First-principles data

When nickel(II) selenite (Pnma) (-3% biaxial strain in the (001) plane) is calculated with r2SCAN+rVV10 (remark: not the ground state), the hole conductivity effective mass (directional harmonic mean) is 1.876 m_0 and the maximum local spin moment is 1.699 Bohr magnetons. Measurements on unstrained NiSeO3 (Pnma) find an ordered moment of 2.11 μB (for Ni, 2.3 K, neutron powder diffraction).
When Al₂CaS₂Se₂ (P4̄) is calculated with HSE06 (remark: doubtful), the hole conductivity effective mass (directional harmonic mean) is 1.633 m_0.
When C₄H₇N₃Te₂ (P2₁/c) is calculated with r2SCAN+D3(BJ) (remark: doubtful: the cells may differ in a second way, such as a distortion that only some of them made, so their differences needn't come from the stated change), the hole conductivity effective mass (directional harmonic mean) is 1.016 m_0.
We ran PBEsol on TiSi6C7 (R3m) and found that its hole conductivity effective mass (directional harmonic mean) is 0.818 m_0, its isotropic shear modulus μ (Hill approximation) is 84.53 GPa, its polycrystalline Young's modulus (Hill) is 223.9 GPa, its stiffness matrix element C11 is 448.3 GPa and its stiffness matrix element C12 is 113.8 GPa.
When Na₄CdAs₂ (sodium cadmium arsenide) (R3̄m) (+2.4% biaxial strain in the (0001) plane, other dimensions held) is calculated with r2SCAN, the hole conductivity effective mass (directional harmonic mean) is 0.707 m_0, the ΔE vs. the undeformed cell is 5.276 meV atom⁻¹ and the avg. in-plane stress (+ = tension) is 1.183 GPa.
When As₂CdP₂Sr₄Zn (Pm) is calculated with r2SCAN, the hole conductivity effective mass (directional harmonic mean) is 0.203 m_0 and the maximum zone-centre vibrational frequency of the computational cell is 345.1 1/cm.
We ran PBEsol on Cd₃HgZn₄Se₈ (cadmium mercury zinc selenide) (R3m) (at 3 GPa) (remark: doubtful: the gap is so narrow that the bands may be inverted) and found that its hole conductivity effective mass (directional harmonic mean) is 0.144 m_0.
When I₂K₂NaORb (I4mm) is calculated with HSE06 (remark: doubtful), the hole conductivity effective mass (directional harmonic mean) is 1.769 m_0.
We ran PBEsol on Al₂As₂GaSb (Cm) and found that its hole conductivity effective mass (directional harmonic mean) is 0.155 m_0, its isotropic shear modulus μ (Hill approximation) is 36.13 GPa, its polycrystalline Young's modulus (Hill) is 91.23 GPa, its ν_VRH is 0.262 and its theoretical Vickers hardness (Hv, empirical model) is 5.456 GPa.
When Sn3S4Se2 (Cm) is calculated with HSE06+D3(BJ), the hole conductivity effective mass (directional harmonic mean) is 1.401 m_0.
We ran SCAN+rVV10 on InAlO₃ (indium aluminum oxide) (R3c) (-1.5% biaxial strain in the (0001) plane) and found that its hole conductivity effective mass (directional harmonic mean) is 2.152 m_0, its ΔE vs. the undeformed cell is 8.186 meV atom⁻¹ and its avg. in-plane stress (+ = tension) is -8.071 GPa.
We ran MS2 on intermetallic Cs₂AuBi (Cmcm) and found that its hole conductivity effective mass (directional harmonic mean) is 1.343 m_0.
We ran r2SCAN on BiCuO₂ (bismuth copper oxide) (P6₃/mmc) and found that its hole conductivity effective mass (directional harmonic mean) is 1.497 m_0 and its median photon energy of the optical transitions is 5.149 eV.
When Rb2TaNbO6 (Imm2) is calculated with HSE06 (remark: doubtful), the hole conductivity effective mass (directional harmonic mean) is 1.602 m_0.
We ran PBEsol on RbKCdO2 (I4mm) and found that its hole conductivity effective mass (directional harmonic mean) is 1.984 m_0, its isotropic shear modulus μ (Hill approximation) is 12.91 GPa, its polycrystalline Young's modulus (Hill) is 33.80 GPa, its stiffness matrix element C11 is 38.91 GPa and its stiffness matrix element C12 is 15.95 GPa.
We ran LDA on C7H4Br2Se (P21/m) (remark: doubtful) and found that its hole conductivity effective mass (directional harmonic mean) is 2.610 m_0.
When CaIn₂I₄ (calcium indium iodide) (C2/m) is calculated with r2SCAN, the hole conductivity effective mass (directional harmonic mean) is 1.555 m_0, the isotropic shear modulus μ (Hill approximation) is 5.08 GPa, the polycrystalline Young's modulus (Hill) is 12.98 GPa, the ν_VRH is 0.278 and the longitudinal sound velocity vl (polycrystalline) is 1.938 km/s.
When SrY₂Se₄ (strontium yttrium selenide) (Fd3̄m) is calculated with r2SCAN (remark: doubtful), the hole conductivity effective mass (directional harmonic mean) is 1.013 m_0.
When As₂Au₆O₆SSe (R3) is calculated with r2SCAN (remark: doubtful), the hole conductivity effective mass (directional harmonic mean) is 0.934 m_0.
When ethanedinitrile (Pbca) (at 2 GPa) is calculated with r2SCAN+D3(BJ), the hole conductivity effective mass (directional harmonic mean) is 2.381 m_0.
We ran r2SCAN+D4 on BSe (R-3m) and found that its hole conductivity effective mass (directional harmonic mean) is 0.561 m_0.
When AsF₆RbTl₂ (Fm3̄m) is calculated with LAK, the hole conductivity effective mass (directional harmonic mean) is 1.549 m_0.
When Al₃Ga₅Se₇Te (P3m1) is calculated with r2SCAN+D3(BJ), the hole conductivity effective mass (directional harmonic mean) is 0.279 m_0.
When Cd₂Mg₂Se₅TeZn₂ (Pm) is calculated with PBEsol, the hole conductivity effective mass (directional harmonic mean) is 0.351 m_0, the isotropic shear modulus μ (Hill approximation) is 16.43 GPa, the polycrystalline Young's modulus (Hill) is 44.46 GPa, the maximum zone-centre vibrational frequency of the computational cell is 304.7 1/cm, the ΔE_mix vs. R3m MgCdZnTe₃ and R3m MgCdZnSe₃ is 31.44 meV atom⁻¹ and the ν_VRH is 0.353.
We ran MS1 on Br₆Cd₃HfSe₂ (P2₁/c) (remark: doubtful) and found that its hole conductivity effective mass (directional harmonic mean) is 1.354 m_0.
When Au2WS4 (I-42m) is calculated with rev-vdW-DF2, the hole conductivity effective mass (directional harmonic mean) is 0.614 m_0, the isotropic shear modulus μ (Hill approximation) is 19.29 GPa, the polycrystalline Young's modulus (Hill) is 47.88 GPa, the stiffness matrix element C11 is 111.4 GPa and the stiffness matrix element C12 is 19.50 GPa.
We ran r2SCAN+D3(BJ)-ATM on HfO₈SiZr₂ (P4̄2m) (remark: doubtful) and found that its hole conductivity effective mass (directional harmonic mean) is 3.013 m_0.
When As₂B₄PSb (Pmm2) is calculated with GFN1-xTB (tight binding), the hole conductivity effective mass (directional harmonic mean) is 0.195 m_0, the isotropic shear modulus μ (Hill approximation) is 114.3 GPa, the polycrystalline Young's modulus (Hill) is 273.1 GPa, the ν_VRH is 0.194 and the theoretical Vickers hardness (Hv, empirical model) is 17.27 GPa.
We ran rMS-RPBEl on Sr₂AuP (strontium gold phosphide) (R3̄m) and found that its hole conductivity effective mass (directional harmonic mean) is 0.728 m_0.
We ran WC on K2O (P42/mnm) (remark: doubtful) and found that its hole conductivity effective mass (directional harmonic mean) is 3.828 m_0.
We ran PBEsol+D3 on InAl2GaSb4 (I-4) and found that its hole conductivity effective mass (directional harmonic mean) is 0.093 m_0.
We ran r2SCAN+D3(BJ) on Cu2TeF6 (R-3) (remark: doubtful) and found that its hole conductivity effective mass (directional harmonic mean) is 7.771 m_0.